Simulation summary

Compound, Space group, Case, Theory, Result, lab value
monoclinic Si17C18, "Cm, no. 8", -, r2SCAN, low-frequency dielectric constant 9.9, -
hexagonal AuNiS2, "P63/mmc, no. 194", -, r2SCAN, mean Bader charge on nickel atoms 0.79 e; mean Bader charge on gold atoms 0.16 e; mean Bader charge on sulfur atoms -0.47 e, -
LiSb3O8, P21/c, -, r2SCAN, electron–LO-phonon coupling constant αe 1.34; polaron binding energy E_pol (electron) 99 meV; electron effective mass including polaronic renormalisation 0.44 m_e; Fröhlich polaron coupling constant for holes 2.92; h⁺ polaron binding energy 221 meV; polaron effective mass mp* (holes) 3.1 m_e, -
orthorhombic bismuth orthoniobate (BiNbO4), "Cmc21, no. 36", -, LDA, average volume per atom 13.2 Å³/atom, BiNbO4 (P-1): volume 13.55 Å³/atom (diffraction)
hexagonal In3Sc10Te3, "P-62m, no. 189", -, r2SCAN, mean Bader atomic volume of scandium 14.7 Å³; mean Bader atomic volume of indium 37.8 Å³; mean Bader atomic volume of tellurium 36.6 Å³, -
tetragonal CdZnPt8Co2, "I4/mmm, no. 139", at 10 gigapascals, rev-vdW-DF2, density of electronic states g(E) within roughly 0.4 eV on either side of the Fermi level 0.839 states/eV per atom; near-EF spin polarization -24.52 %; maximum site-projected spin moment 1.899 μB, -
Ca2MgAg5, I4/mmm, -, r2SCAN, G-modulus 22.0 GPa; elastic modulus (E) 58.5 GPa; Poisson's ratio ν 0.33; calculated density 6.31 g/cc; bulk modulus of elasticity 56.3 GPa; elastic anisotropy (universal index) 3.0, -
monoclinic Ni5Pd4CoFe, "Cm, no. 8", "biaxial ε∥ = -1.5%, (001) plane", EAM (force field), average volume per atom 12.5 Å³/atom, -